DFT results

Within G0W0@PBE, YGG (YGG) (r²SCAN-relaxed geometry) is found to have a calculated band gap of 5.70 eV. Measurements on it find an optical gap of 5.5 eV (295 K, absorption onset).

Zr$_3$CSe$_3$ (P2$_1$/m) was studied in hybrid DFT (HSE06), where its calculated band gap equals 0.00 eV.

Within hybrid DFT (HSE06), C$_{13}$H$_{10}$F$_3$N$_3$O$_2$ (P$\bar{1}$) is found to have a calculated band gap of 3.26 eV.

Within hybrid DFT (HSE06), PbY2O5 (Pbam) is found to have a calculated band gap of 2.42 eV.

Within DFT-PBEsol, α-Bi2O3 (P21/c) (-2% uniaxial strain along [100]) is found to have a calculated band gap of 2.17 eV. As measured, unstrained Bi2O3 (α, monoclinic, P21/c) has a band gap of 2.8 eV.

Within hybrid DFT (HSE06), CaInAlS$_4$ (Cmcm) is found to have a calculated band gap of 2.54 eV.

The (10$\bar{1}$1) face of Fe$_3$GaAl (R$\bar{3}$m) (slab thickness = 8.3 Å) was studied in PBEsol+DMFT, where its calculated band gap equals 0.00 eV.

Ca$_2$HgNAs (P4/mmm) was studied in rVV10, where its calculated band gap equals 0.00 eV.

Rb$_2$AuAs (Cmcm) was studied in r²SCAN+rVV10, where its calculated band gap equals 1.20 eV.

Sc$_6$Co$_3$AsP$_2$ (C2) was studied in hybrid DFT (HSE06), where its calculated band gap equals 0.00 eV.

SrAcOsO$_6$ (P$\bar{3}$1c) was studied in DFT (r2SCAN), where its calculated band gap equals 0.00 eV.

YNbO$_4$ (yttrium orthoniobate) (P2/c) was studied in hybrid DFT (HSE06), where its calculated band gap equals 4.98 eV. As measured, YNbO4 (C2/c) has an optical gap of 4.3 eV (luminescence excitation spectrum).

Within hybrid DFT (HSE06), CaIrGaSn (Cmc2$_1$) (under 0.5 GPa pressure) is found to have a calculated band gap of 0.00 eV.

Within DFT (r2SCAN), PrAgSb$_2$ (P4/nmm) (remark: 4f levels left out) is found to have a calculated band gap of 0.00 eV.

Within hybrid DFT (HSE06), LiPd$_2$Sb (Fm$\bar{3}$m) is found to have a calculated band gap of 0.00 eV.

CaLaMn$_4$Ge$_4$ (P4/mmm) was studied in TASK, where its calculated band gap equals 0.00 eV.

KTbZnO3 (Cmcm) was studied in hybrid DFT (HSE06) (remark: 4f levels left out), where its calculated band gap equals 4.34 eV.

NaTaN2 (P-62m) was studied in hybrid DFT (HSE06), where its calculated band gap equals 3.53 eV.

Within hybrid DFT (HSE06), KSrFeF$_6$ (P312) is found to have a calculated band gap of 5.51 eV.

Within DFT (r2SCAN), Ni$_3$TiS$_4$ (P$\bar{4}$3m) is found to have a calculated band gap of 0.00 eV.

Na3ThPu2Se6 (C2/m) was studied in r²SCAN+rVV10, where its calculated band gap equals 0.00 eV.

RaWN$_3$ (C2/m) was studied in hybrid DFT (HSE06), where its calculated band gap equals 2.07 eV.

Within PBEsol+SOC, CaOsRuO$_6$ (P312) (remark: doubtful: the gap is so narrow that the bands may be crossed or inverted) is found to have a calculated band gap of 0.11 eV.

Within MGGAC, Yb2PdPtSb2 (P-4m2) (1 + 1 superlattice) (remark: 4f levels left out) is found to have a calculated band gap of 0.00 eV.